Computed values

Q: What does GGA-PBEsol give for rock-salt scandium phosphide (Fm3̄m, no. 225)?
A: The isochoric thermal pressure coefficient γV at 300 K calculated with PBEsol is 2.84 MPa/K.

Task: estimate the r²SCAN result for Y2C (R-3m).
Answer: in-plane ρλ product 16.50 10⁻¹⁶ Ω m² and ρλ along the c-axis 50.59 10⁻¹⁶ Ω m²

Task: estimate the GGA-PBE result for CdZn₂SSe₂ (I4̄m2, no. 119).
Answer: Debye temperature derived from elastic moduli 249.5 K

Task: estimate the r²SCAN result for TaIrCo₂ (P4/mmm, no. 123) (remark: doubtful: it includes the strain energy of another functional's geometry).
Answer: E_form -0.31 eV atom⁻¹

Task: estimate the PET-OMat-S (machine-learned potential) result for AlMoC₂ (P6̄m2, no. 187).
Answer: shear modulus (VRH average) 74.97 GPa, Young's modulus (Voigt–Reuss–Hill average) 200.8 GPa, Poisson's ratio (Voigt–Reuss–Hill average) 0.339, longitudinal wave speed cL in a polycrystal 7.669 km s⁻¹, polycrystalline transverse sound velocity 3.783 km s⁻¹ and Debye temperature derived from elastic moduli 557.8 K

Q: What does r²SCAN give for Hg₂Zn₂(SO₄)₃ (C2/c, no. 15)?
A: The atomic volume is 14.9 A^3/atom.

Q: What does r²SCAN+rVV10 give for phosphorus pentoxide (Fdd2, no. 43)?
A: The magnetic moment per atom is 0.00 μB/atom.

Task: estimate the HSE06@PBE result for a freestanding sheet of Al₂SeS.
Answer: computed E_gap 2.93 eV

Q: What does r²SCAN give for L12 HfRh₃ (-2.4% (001) biaxial strain)?
A: The atomic volume is 14.6 A^3/atom.
Experimentally, unstrained HfRh3 (Pm-3m) has a volume of 14.96 Å³/atom (diffraction).

Task: estimate the GGA-PBEsol result for tungsten aluminum boride MAB phase.
Answer: atomic volume 11.5 A^3/atom

Task: estimate the r²SCAN+rVV10 result for CaTl₃ (Pm3̄m, no. 221).
Answer: mass per unit volume 9.93 g/cm^3, energy relative to competing phases -15 meV atom⁻¹, cohesive energy per atom 2.62 eV atom⁻¹ and density of states at the Fermi level 0.47 per eV per atom

Q: What does r²SCAN+rVV10 give for RbOH·H2O (Cmc21)?
A: The atomic volume is 11.5 A^3/atom.

Q: What does r²SCAN give for KCuGaO3 (C2/c)?
A: The maximum atomic magnetic moment μ_max is 0.56 μ_B, the volume magnetization μ0M is 0.00 T and the E(lowest non-FM order) − E(FM) is -83.2 meV per magnetic atom.

Task: estimate the r²SCAN result for Y₁₂Ni₅Si₂ (Imm2, no. 44).
Answer: mass per unit volume 5.14 g/cm^3, cohesive energy per atom 4.69 eV atom⁻¹ and density of states at the Fermi level 0.685 per eV per atom

Q: What does HSE give for K₂BrCl (R3̄m, no. 166)?
A: The computed E_gap is 5.87 eV.

Task: estimate the a learned potential, at 300 K with vibrations, on a structure that the potential relaxed and DFT didn't result for RhIrAs (F4̄3m, no. 216).
Answer: volume at 300 K from a machine-learned potential including vibrational effects 15.43 A^3/atom

Task: estimate the GGA-PBE result for Hf₄AuCu (C2/m, no. 12) (-3% (001) biaxial strain).
Answer: a 11.52 Å, lattice constant b 3.122 Å, length of lattice vector c 6.624 Å, mass per unit volume 14.11 g/cm^3, mean nearest-neighbour (NN) spacing 2.852 Å and distance from copper to the closest atom in its first coordination shell 2.814 Å

Task: estimate the an optimally tuned hybrid (PBE-based) result for BeB₂O₄ (Cc, no. 9).
Answer: computed energy difference ΔEg between the smallest direct and fundamental band gaps using the optimally tuned (OT) hybrid 0.08 eV, tuned amount of Fock exchange in the short range 38.5 % and spread of the Wannier function used for tuning 0.77 Å²

Q: What does r²SCAN+rVV10 give for Tl₂CuAuS₂ (C2/m, no. 12)?
A: The magnetic moment per atom is 0.00 μB/atom.

Q: What does GGA-PBE give for antifluorite lithium selenide (Fm3̄m, no. 225) ([111] axis strained uniaxially by +1%)?
A: The atomic volume is 18.3 A^3/atom.
Experimentally, unstrained Li2Se (Fm-3m) has a volume of 18.05 Å³/atom (diffraction).

Q: What does r²SCAN give for BaPd₄Ge₄ (I422, no. 97)?
A: The atomic volume is 20.0 A^3/atom.

Task: estimate the optB88-vdW result for zirconium monosulfide (P6̄m2, no. 187) (in the TiS lattice).
Answer: DOS within ~0.2 eV of EF 0.196 states/eV per atom and average vF 2.844 10⁵ m/s

Task: estimate the r²SCAN result for HfAuGa (P6̄m2, no. 187).
Answer: rigidity modulus 71 GPa and E 182 GPa

Task: estimate the HSE result for VReO₆ (P1, no. 1).
Answer: computed E_gap 2.16 eV